Calculated properties

r2SCAN gives FeCuZn6 (P4/mmm) (remark: metallic, and in good metals electrons carry most of the heat) a B/G ratio of 2.49, a vl of 4.70 km/s, a sound velocity vT (shear mode) of 2.40 km/s, a Debye sound velocity vD of 2.69 km/s, a characteristic Debye temperature Θ of 340 K and a minimum lattice thermal conductivity κ_min of 0.95 W m-1 K-1.
r2SCAN gives Y4Cu3Ga (R-3m) (remark: metallic, and in good metals electrons carry most of the heat) a B/G ratio of 2.16, a vl of 4.44 km/s, a sound velocity vT (shear mode) of 2.38 km/s, a Debye sound velocity vD of 2.65 km/s, a characteristic Debye temperature Θ of 285 K and a minimum lattice thermal conductivity κ_min of 0.67 W m-1 K-1.
r2SCAN gives ordered ScMg0.5Zn0.5Au2 (R-3m) (remark: metallic, and in good metals electrons carry most of the heat) a B/G ratio of 4.37, a vl of 3.63 km/s, a sound velocity vT (shear mode) of 1.52 km/s, a Debye sound velocity vD of 1.72 km/s, a characteristic Debye temperature Θ of 196 K and a minimum lattice thermal conductivity κ_min of 0.54 W m-1 K-1.
r2SCAN predicts that La2InSn8 (P4/mmm) (remark: metallic, and in good metals electrons carry most of the heat) has a B/G ratio of 2.86, a vl of 3.19 km/s, a sound velocity vT (shear mode) of 1.56 km/s, a Debye sound velocity vD of 1.75 km/s, a characteristic Debye temperature Θ of 170 K and a minimum lattice thermal conductivity κ_min of 0.37 W m-1 K-1.
r2SCAN+rVV10 predicts that Al5Sb3Te3 (Pmm2) has a B/G ratio of 1.79, a vl of 4.07 km/s, a sound velocity vT (shear mode) of 2.31 km/s, a Debye sound velocity vD of 2.57 km/s, a characteristic Debye temperature Θ of 244 K and a minimum lattice thermal conductivity κ_min of 0.49 W m-1 K-1.
r2SCAN+rVV10 predicts that La4SnBiSe2 (P2/m) (remark: metallic, and in good metals electrons carry most of the heat) has a B/G ratio of 1.78, a vl of 3.94 km/s, a sound velocity vT (shear mode) of 2.23 km/s, a Debye sound velocity vD of 2.48 km/s, a characteristic Debye temperature Θ of 233 K and a minimum lattice thermal conductivity κ_min of 0.46 W m-1 K-1.
r2SCAN predicts that La3Pd4Ge2Si2 (Immm) (remark: metallic, and in good metals electrons carry most of the heat) has a B/G ratio of 3.06, a vl of 4.48 km/s, a sound velocity vT (shear mode) of 2.14 km/s, a Debye sound velocity vD of 2.40 km/s, a characteristic Debye temperature Θ of 259 K and a minimum lattice thermal conductivity κ_min of 0.64 W m-1 K-1.
r2SCAN gives CrNi2Pt (I-4m2) (remark: metallic, and in good metals electrons carry most of the heat) a B/G ratio of 1.90, a vl of 5.25 km/s, a sound velocity vT (shear mode) of 2.92 km/s, a Debye sound velocity vD of 3.25 km/s, a characteristic Debye temperature Θ of 419 K and a minimum lattice thermal conductivity κ_min of 1.2 W m-1 K-1.
r2SCAN predicts that LuV2Al20 (Fd-3m) (remark: metallic, and in good metals electrons carry most of the heat) has a B/G ratio of 1.58, a vl of 7.17 km/s, a sound velocity vT (shear mode) of 4.21 km/s, a Debye sound velocity vD of 4.66 km/s, a characteristic Debye temperature Θ of 550 K and a minimum lattice thermal conductivity κ_min of 1.4 W m-1 K-1. In experiments on LuV2Al20 (Fd-3m), the Debye temperature is 502 K (CeCr2Al20-type cubic, ceramic, calorimetric, heat capacity).
r2SCAN predicts that Ta2Ni21B6 (Fm-3m) (remark: metallic, and in good metals electrons carry most of the heat) has a B/G ratio of 2.60, a vl of 6.38 km/s, a sound velocity vT (shear mode) of 3.22 km/s, a Debye sound velocity vD of 3.61 km/s, a characteristic Debye temperature Θ of 503 K and a minimum lattice thermal conductivity κ_min of 1.6 W m-1 K-1.
r2SCAN predicts that MoGaGe (P3_212) (remark: metallic, and in good metals electrons carry most of the heat) has a B/G ratio of 1.45, a vl of 6.18 km/s, a sound velocity vT (shear mode) of 3.70 km/s, a Debye sound velocity vD of 4.09 km/s, a characteristic Debye temperature Θ of 494 K and a minimum lattice thermal conductivity κ_min of 1.2 W m-1 K-1.
r2SCAN predicts that Ba4ZnTiTa2O12 (P4/mmm) has a B/G ratio of 1.78, a vl of 6.15 km/s, a sound velocity vT (shear mode) of 3.49 km/s, a Debye sound velocity vD of 3.88 km/s, a characteristic Debye temperature Θ of 485 K and a minimum lattice thermal conductivity κ_min of 1.3 W m-1 K-1.
r2SCAN gives La3MgAl2 (P-3m1) (remark: metallic, and in good metals electrons carry most of the heat) a B/G ratio of 1.60, a vl of 4.13 km/s, a sound velocity vT (shear mode) of 2.41 km/s, a Debye sound velocity vD of 2.67 km/s, a characteristic Debye temperature Θ of 260 K and a minimum lattice thermal conductivity κ_min of 0.53 W m-1 K-1.
r2SCAN gives CaLaNi4In2 (Pmm2) (remark: metallic, and in good metals electrons carry most of the heat) a B/G ratio of 2.22, a vl of 4.14 km/s, a sound velocity vT (shear mode) of 2.20 km/s, a Debye sound velocity vD of 2.46 km/s, a characteristic Debye temperature Θ of 276 K and a minimum lattice thermal conductivity κ_min of 0.68 W m-1 K-1.
r2SCAN+rVV10 predicts that KGe3As3 (Pnma) has a B/G ratio of 1.24, a vl of 3.08 km/s, a sound velocity vT (shear mode) of 1.92 km/s, a Debye sound velocity vD of 2.11 km/s, a characteristic Debye temperature Θ of 214 K and a minimum lattice thermal conductivity κ_min of 0.45 W m-1 K-1.
r2SCAN predicts that Y2Rh3Ir2B4 (Fmmm) (remark: metallic, and in good metals electrons carry most of the heat) has a B/G ratio of 1.95, a vl of 5.89 km/s, a sound velocity vT (shear mode) of 3.25 km/s, a Debye sound velocity vD of 3.62 km/s, a characteristic Debye temperature Θ of 452 K and a minimum lattice thermal conductivity κ_min of 1.2 W m-1 K-1.